{"compound": "Bi₆Mn₅Lu", "space_group": "C2/m", "system": "double counting: fixed, kelvin: 600", "method": "PBEsol+DMFT at 600 K with a fixed double counting, paramagnetic", "paramagnet's gap by DMFT [eV]": 0.0, "paramagnet's largest lasting local moment along one axis by DMFT [μB]": 3.7, "largest instantaneous local moment along one axis by DMFT [μB]": 3.81}
{"compound": "Cr₃GeN", "space_group": "Cmcm", "system": "double counting: fixed, kelvin: 600", "method": "PBEsol+DMFT at 600 K with a fixed double counting, paramagnetic", "paramagnet's gap by DMFT [eV]": 0.0, "paramagnet's largest lasting local moment along one axis by DMFT [μB]": 2.3, "largest instantaneous local moment along one axis by DMFT [μB]": 2.92}
{"compound": "Os₃RuMn", "space_group": "Cmcm", "system": "double counting: fixed, kelvin: 600", "method": "PBEsol+DMFT at 600 K with a fixed double counting, paramagnetic", "paramagnet's gap by DMFT [eV]": 0.0, "mass enhancement by DMFT": 1.8, "electronic heat capacity coefficient γ by DMFT, per formula unit [mJ/(mol K²)]": 18.9, "lasting local moment by DMFT [μB]": 1.5, "instantaneous local moment by DMFT [μB]": 2.61}
{"compound": "Ti₂O₃F", "space_group": "Amm2", "system": "double counting: fixed, kelvin: 600", "method": "PBEsol+DMFT at 600 K with a fixed double counting, paramagnetic", "paramagnet's gap by DMFT [eV]": 0.0, "mass enhancement by DMFT": 2.0, "electronic heat capacity coefficient γ by DMFT, per formula unit [mJ/(mol K²)]": 16.8, "paramagnet's largest lasting local moment along one axis by DMFT [μB]": 0.6, "largest instantaneous local moment along one axis by DMFT [μB]": 1.30}
{"compound": "RhKO₃", "space_group": "Pm3̄m", "system": "j: 0.2, double counting: following, kelvin: 600", "method": "PBEsol+DMFT at 600 K with J = 0.2 eV, paramagnetic", "paramagnet's gap by DMFT [eV]": 0.0, "mass enhancement by DMFT": 1.2, "electronic heat capacity coefficient γ by DMFT, per formula unit [mJ/(mol K²)]": 25.6, "paramagnet's largest lasting local moment along one axis by DMFT [μB]": 0.4, "largest instantaneous local moment along one axis by DMFT [μB]": 1.43}
{"compound": "MoNaO₃", "space_group": "R3̄", "system": "double counting: following, kelvin: 600", "method": "PBEsol+DMFT at 600 K, paramagnetic", "paramagnet's gap by DMFT [eV]": 0.0, "paramagnet's largest lasting local moment along one axis by DMFT [μB]": 0.6, "largest instantaneous local moment along one axis by DMFT [μB]": 1.66}
{"compound": "delta-Ga₃Ni₅", "method": "PBEsol+DMFT at 600 K with a fixed double counting, paramagnetic", "paramagnet's gap by DMFT [eV]": 0.0, "mass enhancement by DMFT": 1.4, "electronic heat capacity coefficient γ by DMFT, per formula unit [mJ/(mol K²)]": 12.8, "largest instantaneous local moment along one axis by DMFT [μB]": 1.00, "paramagnet's largest lasting local moment along one axis by DMFT [μB]": 0.1}
{"compound": "Co₂Ni₄K₃Te₆", "space_group": "Immm", "system": "j: 0.44, double counting: fixed, kelvin: 600", "method": "PBEsol+DMFT at 600 K with J = 0.44 eV and a fixed double counting, paramagnetic", "paramagnet's gap by DMFT [eV]": 0.0, "mass enhancement by DMFT": 1.9, "electronic heat capacity coefficient γ by DMFT, per formula unit [mJ/(mol K²)]": 82.4, "paramagnet's largest lasting local moment along one axis by DMFT [μB]": 0.8, "largest instantaneous local moment along one axis by DMFT [μB]": 1.52}
{"compound": "MoFeF₆", "space_group": "R3̄", "system": "double counting: following, kelvin: 600", "method": "PBEsol+DMFT at 600 K, paramagnetic", "paramagnet's gap by DMFT [eV]": 3.4, "paramagnet's largest lasting local moment along one axis by DMFT [μB]": 4.9, "largest instantaneous local moment along one axis by DMFT [μB]": 4.87}
{"compound": "NiCo₃", "space_group": "P6₃/mmc", "system": "double counting: fixed, kelvin: 1200", "method": "PBEsol+DMFT at 1200 K with a fixed double counting, paramagnetic", "paramagnet's gap by DMFT [eV]": 0.0, "mass enhancement by DMFT": 2.0, "electronic heat capacity coefficient γ by DMFT, per formula unit [mJ/(mol K²)]": 76.7, "paramagnet's largest lasting local moment along one axis by DMFT [μB]": 1.0, "largest instantaneous local moment along one axis by DMFT [μB]": 1.64}
{"compound": "Be₂Co₃Lu", "space_group": "P6/mmm", "method": "PBEsol+DMFT at 600 K with a fixed double counting, paramagnetic", "paramagnet's gap by DMFT [eV]": 0.0, "mass enhancement by DMFT": 1.7, "electronic heat capacity coefficient γ by DMFT, per formula unit [mJ/(mol K²)]": 33.0, "largest instantaneous local moment along one axis by DMFT [μB]": 1.43, "paramagnet's largest lasting local moment along one axis by DMFT [μB]": 0.4}
{"compound": "HfCo3B", "space_group": "P4/mbm", "system": "double counting: fixed, kelvin: 600", "method": "PBEsol+DMFT at 600 K with a fixed double counting, paramagnetic", "paramagnet's gap by DMFT [eV]": 0.0, "paramagnet's largest lasting local moment along one axis by DMFT [μB]": 1.7, "largest instantaneous local moment along one axis by DMFT [μB]": 1.92}
{"compound": "CoY₂N₃", "space_group": "Immm", "system": "double counting: following, kelvin: 600", "method": "PBEsol+DMFT at 600 K, paramagnetic", "paramagnet's gap by DMFT [eV]": 0.0, "paramagnet's largest lasting local moment along one axis by DMFT [μB]": 1.6, "largest instantaneous local moment along one axis by DMFT [μB]": 2.00}
{"compound": "Ni9Sn", "space_group": "Cmmm", "system": "double counting: fixed, kelvin: 600", "method": "PBEsol+DMFT at 600 K with a fixed double counting, paramagnetic", "paramagnet's gap by DMFT [eV]": 0.0, "mass enhancement by DMFT": 2.1, "electronic heat capacity coefficient γ by DMFT, per formula unit [mJ/(mol K²)]": 122.9, "paramagnet's largest lasting local moment along one axis by DMFT [μB]": 0.3, "largest instantaneous local moment along one axis by DMFT [μB]": 1.04}
{"compound": "Ni2TeI", "space_group": "P4mm", "system": "double counting: fixed, kelvin: 600", "method": "PBEsol+DMFT at 600 K with a fixed double counting, paramagnetic", "paramagnet's gap by DMFT [eV]": 0.0, "mass enhancement by DMFT": 2.0, "electronic heat capacity coefficient γ by DMFT, per formula unit [mJ/(mol K²)]": 29.8, "paramagnet's largest lasting local moment along one axis by DMFT [μB]": 0.3, "largest instantaneous local moment along one axis by DMFT [μB]": 1.02}
{"compound": "Fe₂NaO₄", "space_group": "P1̄", "system": "double counting: following, kelvin: 600", "method": "PBEsol+DMFT at 600 K, paramagnetic", "paramagnet's gap by DMFT [eV]": 1.2, "paramagnet's largest lasting local moment along one axis by DMFT [μB]": 4.7, "largest instantaneous local moment along one axis by DMFT [μB]": 4.70}
{"compound": "α-CrSr₂O₄", "space_group": "I4/mmm", "system": "u: 8.0, double counting: following, kelvin: 600", "measured": "CrSr2O4 (I4/mmm): band gap 0.3 eV (film, in-plane optical conductivity)", "method": "PBEsol+DMFT at 600 K with U = 8 eV, paramagnetic", "paramagnet's gap by DMFT [eV]": 0.0, "mass enhancement by DMFT": 4.7, "electronic heat capacity coefficient γ by DMFT, per formula unit [mJ/(mol K²)]": 87.2, "paramagnet's largest lasting local moment along one axis by DMFT [μB]": 1.9, "largest instantaneous local moment along one axis by DMFT [μB]": 2.32}
{"compound": "CoFeBaAs₂", "space_group": "I4̄m2", "system": "double counting: fixed, kelvin: 600", "method": "PBEsol+DMFT at 600 K with a fixed double counting, paramagnetic", "paramagnet's gap by DMFT [eV]": 0.0, "mass enhancement by DMFT": 1.7, "electronic heat capacity coefficient γ by DMFT, per formula unit [mJ/(mol K²)]": 12.7, "paramagnet's largest lasting local moment along one axis by DMFT [μB]": 0.9, "largest instantaneous local moment along one axis by DMFT [μB]": 2.07}
{"compound": "NiLaO₃", "space_group": "R3̄c", "system": "u: 8.9, double counting: following, kelvin: 600", "measured": "NiLaO3 (R-3c): band gap 0 eV (a metal, no gap)", "method": "PBEsol+DMFT at 600 K with U = 8.9 eV and no U on the anions, paramagnetic", "paramagnet's gap by DMFT [eV]": 0.0, "paramagnet's largest lasting local moment along one axis by DMFT [μB]": 1.2, "largest instantaneous local moment along one axis by DMFT [μB]": 1.55}
{"compound": "Au₃Fe₄CaO₁₂", "space_group": "Im3̄", "system": "double counting: following, kelvin: 600", "method": "PBEsol+DMFT at 600 K, paramagnetic", "paramagnet's gap by DMFT [eV]": 0.0, "paramagnet's largest lasting local moment along one axis by DMFT [μB]": 4.5, "largest instantaneous local moment along one axis by DMFT [μB]": 4.53}
{"compound": "Ni₆CoMgH₂", "space_group": "Fm3̄m", "system": "double counting: fixed, kelvin: 600", "method": "PBEsol+DMFT at 600 K with a fixed double counting, paramagnetic", "paramagnet's gap by DMFT [eV]": 0.0, "mass enhancement by DMFT": 2.6, "electronic heat capacity coefficient γ by DMFT, per formula unit [mJ/(mol K²)]": 88.8, "paramagnet's largest lasting local moment along one axis by DMFT [μB]": 1.4, "largest instantaneous local moment along one axis by DMFT [μB]": 1.82}
{"compound": "rhombohedral Ni₃Se₂", "space_group": "R32", "system": "double counting: fixed, kelvin: 600", "method": "PBEsol+DMFT at 600 K with a fixed double counting, paramagnetic", "paramagnet's gap by DMFT [eV]": 0.0, "mass enhancement by DMFT": 1.5, "electronic heat capacity coefficient γ by DMFT, per formula unit [mJ/(mol K²)]": 8.0, "paramagnet's largest lasting local moment along one axis by DMFT [μB]": 0.1, "largest instantaneous local moment along one axis by DMFT [μB]": 1.02}